Calculated properties

DFT (r2SCAN) gives Al2O3 (space group Cm) a theoretical density of 3.26 g/cm³ and a cohesive energy of 6.40 eV atom⁻¹. In the lab, Al2O3 (hexagonal, R-3c) shows a density of 3970 kg/m³ and a cohesive energy of 6.342 eV per atom (0 K).

SCAN+rVV10 gives CaMg2S3 (space group Immm) an average electron effective mass of 0.45 m_e.

Boltzmann equation in r2SCAN+rVV10 gives TiSeS (space group R3m) (temperature: 300) an average κ_lat (r2SCAN+vdW, 300 K) of 3.89 W/(m K), a r2SCAN BTE phonon thermal conductivity κph in the direction of poorest heat conduction at 300 K of 3.64 W/(m K), a κph anisotropy ratio (max/min, 300 K, r2SCAN-BTE) of 1.10, a mean fractional phonon linewidth at T = 300 K from r²SCAN Boltzmann transport calculations of 3.30 % and a relative coherence contribution to the lattice thermal conductivity at 300 K (BTE, r2SCAN) of 6.00 %. In experiments on TiSeS (alloy, P-3m1), the thermal conductivity is 0.96 W/(m K) (300 K, less the electrons' part).

DFT (r2SCAN) gives La7NiRh4 (space group Cm) a principal EFG component Vzz at the Ni site of -2.73 ×10²¹ V/m², a quadrupole asymmetry parameter for nickel of 0.19, an abs(CQ) for Ni of 10.7 MHz and a highest nuclear quadrupole resonance frequency of nickel of 5.37 MHz.

DFT (r2SCAN) predicts that LaPtAuSi2 (space group P4/nmm) has a La 5d contribution to N(EF) in states per eV per La atom of 0.42, a La 4f contribution to N(EF) in states per eV per La atom of 0.083, a Pt 5d contribution to N(EF) in states per eV per Pt atom of 0.13, an Au 5d contribution to N(EF) in states per eV per Au atom of 0.090 and a Si 3p contribution to N(EF) in states per eV per Si atom of 0.26.

r2SCAN+rVV10 with HSE06 band edges predicts that a Br dopant on a S site (BrS) in rhombohedral BS (Δμ at the growth limit of lowest defect ΔHf) has a defect formation energy E^f for a mid-gap Fermi level of 3.46 eV.

DFT (r2SCAN) predicts that Zr3NbCu8Si8 (space group P4/mmm) has a B0 of 158 GPa.

r2SCAN+U gives Ni3Mo2O8(TeO3) (space group C2/m) (at 300 kelvin) a third-order force as a percentage of the second-order force for classical thermal displacements of 14, a percent 4-phonon contribution to τ⁻¹ of heat-carrying phonons of 5 and a tunnelling contribution as a percentage of thermal conductivity of 8.

r2SCAN+rVV10 shifted to the HSE06 gap predicts that C8H6O2 (space group P21/c) has a b-axis refractive index at 589 nm of 1.64, a refractive index n at 8° from [100] (λ = 589 nm) of 1.86 and a 589 nm index of refraction with vibration direction nearly normal to (001) of 2.10.

r2SCAN+rVV10 predicts that ZnSiBi2 (space group I-42d) has a width of the photon-energy range with indefinite permittivity of 0.00 eV, a chroma of 3, a CIELAB lightness of 72, an a* (+ red, − green) of -3, a b* component in CIE L*a*b* color space of 0.0 and a fraction of incident solar radiation absorbed by a flat surface of 53 %.

r2SCAN with HSE06 band edges predicts that a Mg vacancy (VMg) in ordered Mg0.5Hg0.25Cd0.25S (space group I-42m) (remark: further charges may be stable) has a (-/2-) CTL above the VBM of 1.46 eV and a (-/2-) CTL below the CBM of 1.13 eV.

MN12-SX predicts that Y2PdZnO6 (space group R-3) has a theoretical lowest direct band-gap energy E_dir of 3.989 eV.